DFT results

We ran r2SCAN meta-GGA on NbNi2 in Fd-3m, cubic ((001) biaxial strain, ε = +0.8%) and found that its volume per atom is 13 Å³/atom.

When LuPt2Si in Pnma, orthorhombic is calculated with r2SCAN meta-GGA, the perceptual lightness L* is 75, the CIELAB a* is 0.00, the CIELAB b* is 1 and the CIELAB chroma C* is 1.

When Ba3HfO5 in Amm2 is calculated with r2SCAN meta-GGA, the volume per atom is 18 Å³/atom.

We ran r2SCAN with HSE06 band edges on O vacancy in Y3ScO6 in Cmc21 (site 8b at 0.16 0.01 0.27, in the growth that favours it most) and found that its formation energy (charge +2, Fermi level at VBM) is -7.24 eV, its formation energy (charge +1, Fermi level at VBM) is -3.78 eV, its formation energy (charge 0, Fermi level at VBM) is 0.52 eV, its formation energy (charge -1, Fermi level at VBM) is 5.34 eV and its formation energy (charge -2, Fermi level at VBM) is 10.69 eV.

When V2FePd5 in Pbam, orthorhombic is calculated with r2SCAN meta-GGA, the V magnetic moment is 1.92 μ_B and the Fe magnetic moment is -3.23 μ_B.

We ran r2SCAN meta-GGA on Cs(H2SeO3)(HSeO3) in P1, triclinic and found that its hole effective mass m_h* at 5° from [100] is 2.0 mₑ, its effective mass of holes at 3° to the b-axis is 2.9 mₑ and its out-of-plane hole effective mass (⊥ ab) is 43 mₑ.

We ran r2SCAN meta-GGA on Au2InGa in P2_1/m, monoclinic and found that its bulk modulus B is 90 GPa.

We ran r2SCAN meta-GGA on Mg2ZnGa2 in Amm2 and found that its energy width ΔE of the hyperbolic window is 0.00 eV and its absorptive part ε_2 of the interband dielectric function averaged from 800 to 2500 nm is 40.

When SrMgAuSiGe in C222_1, orthorhombic is calculated with HSE06 hybrid DFT, the bulk modulus B is 67 GPa.

When Ca6Au2N in P2_1/c, monoclinic is calculated with r2SCAN meta-GGA, the formation energy is -0.7 eV/atom.

We ran rev-vdW-DF2 on Te2As2S in R-3m and found that its frequency of the lowest Γ-point optical mode (negative values denote imaginary frequencies) is 49.65 1/cm.

We ran r2SCAN+rVV10 on Cu2HgGeTe3S in Cm and found that its solar absorptance of an opaque sample is 64 %, its daylight transmission at 10 nm thickness is 46 %, its energy width ΔE of the hyperbolic window is 0.00 eV and its absorptive part ε_2 of the interband dielectric function averaged from 800 to 2500 nm is 7.2.

We ran r2SCAN shifted to the HSE06 gap with spin–orbit coupling on FrNaPo in P4/nmm, tetragonal and found that its calculated absorption threshold measured from the band-gap energy is 0.24 eV, its lowest photon energy with direct absorption coefficient α_dir ≥ 10 μm⁻¹ is 2.71 eV, its direct absorption coefficient at 589 nm is 6.0 per μm and its η_max of an ideal 0.5 μm thick solar cell (direct transitions only) is 25.2 %.

We ran HSE06 with spin–orbit coupling on conduction-band electrons in SrCaAs2 in P-62m, hexagonal and found that its thermopower at 900 K for a doping level of 1e+18 cm⁻³ is -303 uV/K, its thermopower at 900 K for a doping level of 1e+19 cm⁻³ is -433 uV/K, its thermopower at 900 K for a doping level of 1e+20 cm⁻³ is -281 uV/K and its thermopower at 900 K for a doping level of 1e+21 cm⁻³ is -89 uV/K.

When GdF3 in Pnma is calculated with HSE06 hybrid DFT, the high-frequency dielectric constant is 2.57, the refractive index n is 1.60, the birefringence Δn is 0.036, the normal-incidence reflectivity from ε_∞ is 0.054 and the electronic polarizability α_e is 4.12 Å³ per formula unit. Experimentally, it has a refractive index of 1.598 (at 589 nm, greatest principal value).

We ran DFT (PBEsol) on CsK2Ag3C6 in C2/m (remark: doubtful: it relaxed to a cell whose proportions differ from the given one's by over 8%) and found that its volume per atom is 26 Å³/atom.

We ran r2SCAN+rVV10 on Pb2Se5 in P1, triclinic and found that its vibrational Helmholtz energy A_vib at 50 K is 16 meV atom⁻¹, its vibrational Helmholtz energy A_vib at 200 K is -26 meV atom⁻¹, its vibrational Helmholtz energy A_vib at 298 K is -70 meV atom⁻¹, its vibrational Helmholtz energy A_vib at 600 K is -252 meV atom⁻¹ and its vibrational Helmholtz energy A_vib at 1000 K is -552 meV atom⁻¹.

When Co3PdNi2 in Amm2 is calculated with HSE06 hybrid DFT, the calculated band gap E_g is 0.0 eV.

We ran HSE06 with spin–orbit coupling on p-type transport in cadmium orthosilicate in Fddd, orthorhombic and found that its thermopower at 900 K for a doping level of 1e+18 cm⁻³ is 871 uV/K, its thermopower at 900 K for a doping level of 1e+19 cm⁻³ is 673 uV/K, its thermopower at 900 K for a doping level of 1e+20 cm⁻³ is 475 uV/K and its thermopower at 900 K for a doping level of 1e+21 cm⁻³ is 280 uV/K.

When calcium tellurite in P2_1, monoclinic is calculated with HSE06 hybrid DFT, the calculated minimum direct band gap is 4.42 eV.

We ran r2SCAN meta-GGA on Ce4Pa3UN8 in R-3m, rhombohedral and found that its total magnetic moment per atom is 0.0 Bohr magnetons per atom.

When 4H-barium manganese trioxide is calculated with HSE06 hybrid DFT, the max. atomic moment is 2.57 μ_B, the saturation magnetic polarisation J_s is 0.00 T and the FM stabilisation energy against the most favourable competing order is -63 meV per magnetic atom. Experiment gives BaMnO3 (P63cm) an ordered moment of 1.31 μB (for Mn, at 1.7 K, by neutron diffraction, on a powder).

When a neodymium-on-potassium antisite (Nd_K) in KNdS2 in R-3m, rhombohedral is calculated with HSE06 hybrid DFT (remark: further charges may be stable; 4f levels left out), the (+/2+) defect level above the top of the valence band is 2.90 eV, the (+/2+) defect level below the bottom of the conduction band is 0.23 eV, the (0/+) defect level above the top of the valence band is 3.07 eV and the (0/+) defect level below the bottom of the conduction band is 0.06 eV.

When indium diffusing interstitially in rutile titania (q=+3) is calculated with r2SCAN meta-GGA (remark: In r2SCAN a form with the displaced host atom further from the guest, or the host further rearranged, lies up to 0.5 eV below the lowest compact form; The two barriers count from different forms, which explains most of their difference), the 3D migration energy barrier E_m is 1.05 eV.

When CdNb2O6 in C2/m (-3.6% biaxial strain in the (001) plane, other dimensions held) is calculated with r2SCAN meta-GGA, the median photon energy hν for optical transitions is 8.060 eV, the strain-induced change in total energy is 37.05 meV atom⁻¹ and the avg. in-plane stress (+ = tension) is -12.58 GPa.

We ran r2SCAN meta-GGA on Y2WCrSi2C in Cm and found that its W magnetic moment is -0.10 μ_B, its Cr magnetic moment is 0.96 μ_B and its C magnetic moment is -0.06 μ_B.

We ran r2SCAN meta-GGA on Ca4BiAsO in I4mm, tetragonal (300 K) and found that its phonon frequency below which 50% of the heat is carried is 44 1/cm and its phonon frequency below which 90% of the heat is carried is 216 1/cm.

When BiIBr4 in C2/c, monoclinic is calculated with r2SCAN+rVV10, the mean Bader charge on bismuth atoms is 1.52 e, the mean Bader charge on iodine atoms is 0.20 e and the mean Bader charge on bromine atoms is -0.43 e.

We ran r2SCAN meta-GGA on FeGeS in P2_1/c, monoclinic and found that its highest polar longitudinal optical phonon frequency is 427 1/cm.

When the (001) facet of BaMgBiF in P4/nmm, tetragonal is calculated with r2SCAN+rVV10 (remark: may be polar), the surface energy per unit area is 0.8 J/m2.

We ran DFT (PBEsol) on Lu3O8 in P-62m, hexagonal (in the unit cell of U3O8) and found that its electronic density of states near the Fermi level (within about 0.4 eV) is 1.659 states/eV per atom.

We ran r2SCAN+U on Rb4KNp3O12 in I4/mmm, tetragonal and found that its convex hull distance ΔE_hull is 0.0 meV atom⁻¹ and its calculated density is 6.31 g cm⁻³.